Simulation summary

We ran r²SCAN on Ni4Sn5Ge3 (space group No. 215) (under uniaxial strain of +0.8% in the [001] direction) and found that its lowest optical phonon at the zone centre (negative if imaginary) is 58.18 cm⁻¹.
When Cu3Ag2Zn4 (space group C2/m) is calculated with r²SCAN, the elastic constant (C46) is -3.8 GPa.
We ran HSE06 on NaPu3Br8 (space group R-3m) and found that its theoretical gap of one spin is 5.68 eV.
When KPb2CeBr8 (space group No. 10) is calculated with r2SCAN+U, the electrons per atom (filled shells, Ce 4f) is 1.2, the band centre from the valence band top (filled shells, Ce 4f) is -0.13 eV, the electrons per atom (filled shells, Br 4p) is 5.4 and the band centre from the valence band top (filled shells, Br 4p) is -2.10 eV.
When Mg2MnPt9 (space group No. 123) is calculated with r2SCAN with spin–orbit coupling, the magnetic anisotropy constant is -0.63 MJ/m³, the magnetic anisotropy energy is -0.72 meV per magnetic atom and the spin magnetisation is 0.26 T.
We ran r2SCAN+rVV10 with HSE06 band edges on Cr on Li's site in Li2In2SiSe6 (space group Cc) (site 4a at 0 0.1 0) and found that its unpaired electrons (charge +2) is 3, its unpaired electrons (charge +1) is 4 and its unpaired electrons (charge 0) is 5.
We ran r2SCAN+U on Ca3YV4O12 (space group Pm) and found that its states at the Fermi level per eV per atom of its element (Ca 3d) is 0.006, its states at the Fermi level per eV per atom of its element (Y 4d) is 0.013, its states at the Fermi level per eV per atom of its element (V 3d) is 0.36 and its states at the Fermi level per eV per atom of its element (O 2p) is 0.032.
We ran r2SCAN with spin–orbit coupling on HgCd2S3 (space group No. 9) (remark: The undoped crystal's own electrons and holes change the coefficient by 10 μV/K or more up to 10¹⁸ per cm³ at 900 K, and the second set's often at heavier doping and lower temperature too. Those values hang on the gap, and on giving electrons and holes the same relaxation time. r2SCAN usually makes a gap too narrow. HSE06 gives these bands a gap of 1.51 eV) and found that its undoped carriers of each sign (600 K) is 3e+15 per cm³ and its undoped carriers of each sign (900 K) is 1.2e+17 per cm³.
We ran r2SCAN+rVV10 on ZrAl3(001) [I4/mmm] on a RuSi(110) [P213] substrate (remark: this method failed a lab check: work of separation) and found that its work of separation is 3.21 J/m².
When Pt2HfIn (space group No. 225) is calculated with r²SCAN, the formation energy is -0.90 eV per atom.
When MgPtTeO6 (space group No. 102) is calculated with r²SCAN, the rms displacement at 298 K (Mg, c) is 0.058 Å, the rms displacement at 298 K (Mg, perpendicular to c) is 0.069 Å, the rms displacement at 298 K (Pt, c) is 0.043 Å, the rms displacement at 298 K (Pt, perpendicular to c) is 0.047 Å, the rms displacement at 298 K (Te, c) is 0.044 Å and the rms displacement at 298 K (Te, perpendicular to c) is 0.049 Å.
We ran r²SCAN on ZrNb3Co8 (space group No. 156) and found that its mean Bader basin volume (Zr) is 13.1 Å³, its mean Bader basin volume (Nb) is 14.6 Å³ and its mean Bader basin volume (Co) is 12.8 Å³.
When Sn4SeS3 (space group Pm) is calculated with r2SCAN+rVV10 and r2SCAN, the mean longitudinal polar phonon is 29 meV.
When α-BiB3O6 is calculated with PBE+D3, the lattice constant a is 7.124 Å, the lattice constant b is 5.090 Å, the lattice constant c is 6.572 Å and the cell angle β is 105.14 degrees. When BiB3O6 (C2) is measured, a = 7.116, b = 4.993, c = 6.508 Å (monoclinic, crystal structure from earlier work, on the paper's own axes).
We ran r²SCAN on ThSi2-type GdSi2 and found that its resistivity times mean free path along worst axis is 16.2 ×10⁻¹⁶ Ω m².
We ran r2SCAN+rVV10 on NbGa3(001) [I4/mmm] on a NbP(001) [I41md] substrate and found that its shortest distance across is 2.64 Å.
We ran r2SCAN+U shifted to the HSE06 gap on Rb2UCl5 (space group No. 62) and found that its refractive index at long wavelengths is 1.72, its electronic permittivity is 2.96, its refractive index at 589 nm is 1.75, its birefringence at long wavelengths is 0.017, its birefringence at 589 nm is 0.026 and its Abbe number is 26.
We ran r²SCAN on Mg2Ni6N (space group No. 225) and found that its site moments (Ni) is 0.14 μB and its site moments (N) is 0.05 μB.
When holes in K2PtH4 (space group P42/mnm) is calculated with HSE06 with spin–orbit coupling (remark: The holes are so heavy that they may hop rather than move in bands, which the calculation assumes), the Seebeck coefficient at 900 K (doping 1e+18 per cm³) is 855 μV/K, the Seebeck coefficient at 900 K (doping 1e+19 per cm³) is 657 μV/K, the Seebeck coefficient at 900 K (doping 1e+20 per cm³) is 458 μV/K and the Seebeck coefficient at 900 K (doping 1e+21 per cm³) is 256 μV/K.
We ran r2SCAN+rVV10 with HSE06 band edges on the GaS(0001) [P63/mmc]/InSiTe3(0001) [P-31m] heterojunction and found that its valence offset (film less substrate) is -0.611 eV and its conduction offset (film less substrate) is 0.794 eV.
When V_{In} migration in zinc-blende InP (space group No. 216) (ion charge: 3, path: the easiest) is calculated with r2SCAN+rVV10 on a learned potential's paths, the migration barrier is 1.64 eV.
When Ni2Pt (space group Pnma) is calculated with r²SCAN, the states at the Fermi level is 1.12 per eV per atom.
When Sr2Au6In (space group Fm-3m) is calculated with r²SCAN, the formation energy is -0.58 eV per atom.
When Fe31Si12 (space group P321) is calculated with r²SCAN, the magnetisation is 1.73 T and the spin polarisation at Fermi level is -44 %.
When InGa2 (space group No. 74) is calculated with r²SCAN, the field gradient Vzz (In) is 2.43 ×10²¹ V/m², the field gradient's asymmetry (In) is 0.64, the quadrupole coupling size (In) is 45.4 MHz, the highest NQR line (In) is 7.31 MHz, the field gradient Vzz (Ga) is 4.47 ×10²¹ V/m² and the field gradient's asymmetry (Ga) is 0.75.
We ran r²SCAN on Li3YPu2S6 (space group No. 12) and found that its energy above hull is 9 meV/atom, its cohesive energy is 4.73 eV/atom, its density is 5.16 g/cm³ and its formation energy with spin-orbit coupling is -1.967 eV/atom.
When CsTaS3 (space group No. 186) is calculated with r2SCAN+rVV10, the distance to the next valence band is 0.46 eV.
We ran r2SCAN+rVV10 with HSE06 band edges on nitrogen on the sulfur site in PdGeS3 (space group No. 12) (Wyckoff 4i, at 0.13 0 0.97 in direct coordinates) and found that its zero phonon line (electron capture at charge 0) is 1.28 eV, its relaxation energy (electron capture at charge 0) is 0.35 eV, its mean phonon energy (electron capture at charge 0) is 38 meV, its lower bound on the Huang Rhys factor (electron capture at charge 0) is 9.2, its classical barrier to nonradiative capture (electron capture at charge 0) is 0.62 eV and its emission peak if radiative (electron capture at charge 0) is 0.93 eV.
When Lu4Te3O4 (space group No. 12) is calculated with r²SCAN, the mean distance from O to its 4 nearest neighbours is 2.272 Å.
We ran PBEsol on Sc2GeTe (space group No. 160) and found that its density of states within about 0.2 eV of the Fermi level is 0.299 states/eV per atom, its mean Fermi velocity is 4.106 10⁵ m/s, its shear modulus (Hill average) is 35.47 GPa, its Young's modulus (Hill average) is 91.55 GPa, its elastic constant C11 is 111.6 GPa and its elastic constant C12 is 46.85 GPa.
We ran r2SCAN with spin–orbit coupling on BeZnSi2P4 (space group No. 82) and found that its undoped Seebeck coefficient with scattering by density of states (900 K) is -335 μV/K.
We ran r²SCAN on BaCu9Sn4 (space group No. 140) and found that its nearest neighbours (Cu–Cu) is 2.54 Å, its nearest neighbours (Cu–Sn) is 2.63 Å and its nearest neighbours (Ba–Sn) is 3.54 Å.